{"compound": "alpha-Sn", "space_group": "Fd-3m", "lab value": "volume = 34.19 Å³/atom (diffraction)", "method": "PET-OMat-S (machine-learned potential)", "volume [Å³ per atom]": 36.8}
{"compound": "Zn(IO3)2", "space_group": "P21", "method": "HSE", "calculated least direct gap [eV]": 4.74}
{"compound": "Ca2Ni(CN2)N", "space_group": "Pmmm", "method": "r²SCAN+rVV10", "formation energy [eV per atom]": -0.84}
{"compound": "ScBC", "space_group": "Cmcm", "method": "r²SCAN", "bulk modulus [GPa]": 155}
{"compound": "hafnium diselenide", "space_group": "P6_3/mmc", "system": "freestanding sheet, 3 layers", "method": "PBE+D3(BJ)", "cleavage energy [J/m²]": 0.43}
{"compound": "Y2PSe", "space_group": "I4_1/amd", "method": "PBEsol, Reuss's bound at 300 K", "Reuss bulk modulus at 300 K by PBEsol [GPa]": 86}
{"compound": "strontium tin arsenide (SrSnAs2)", "space_group": "P2/m", "method": "r²SCAN+rVV10", "formation energy [eV per atom]": -0.60}
{"compound": "K2NiF4-type rubidium tetrafluorozincate", "space_group": "I4/mmm", "method": "r²SCAN+rVV10", "lowest optical vibration at Γ [cm⁻¹]": 81, "highest vibration at Γ, with the longitudinal shift [cm⁻¹]": 433}
{"compound": "zirconium indium nitride (ZrInN2)", "space_group": "P4/nmm", "system": "2 + 2 superlattice", "method": "GGA-PBEsol", "resistivity at 300 K [μΩ cm]": 26.9}
{"compound": "TiTaV2C4", "space_group": "I4/mmm", "method": "r²SCAN", "density [g/cm³]": 7.99, "cohesive energy [eV/atom]": 7.22, "states at Fermi level [per eV per atom]": 0.47}
{"compound": "ordered Ge2.5Si0.5N4", "space_group": "I-4", "method": "GGA-PBEsol", "static dielectric constant": 11.7}
{"compound": "sodium iron zirconium fluoride (NaFeZr2F11)", "space_group": "C2/m", "method": "r²SCAN", "net magnetic moment [μB per atom]": 0.00}
{"compound": "TaNbW2", "space_group": "P4/mmm", "method": "GGA-PBEsol", "remark": "without LO-TO splitting", "highest zone-center phonon frequency [cm⁻¹]": 242}
{"compound": "scandium cobalt boride (ScCo2B)", "space_group": "Fm-3m", "method": "GGA-PBE", "formation energy [eV per atom]": -0.02}
{"compound": "BaCu(SeO3)2", "space_group": "C2/c", "method": "r²SCAN", "remark": "the magnetic order is undecided", "largest atomic moment [μB]": 0.66, "magnetisation [T]": 0.00, "lead of parallel spins over the best other order [meV per magnetic atom]": 0.0}
{"compound": "D022 titanium trialuminide", "lab value": "density = 3.4 g/cm³, a = 3.84, c = 8.596 Å (tI8)", "method": "GGA-PBEsol", "density [g/cm³]": 3.435, "mean distance to the nearest neighbour [Å]": 2.698, "lattice constant a [Å]": 3.815, "lattice constant c [Å]": 8.556, "mean distance from the Ti site to its 12 nearest neighbours [Å]": 2.810}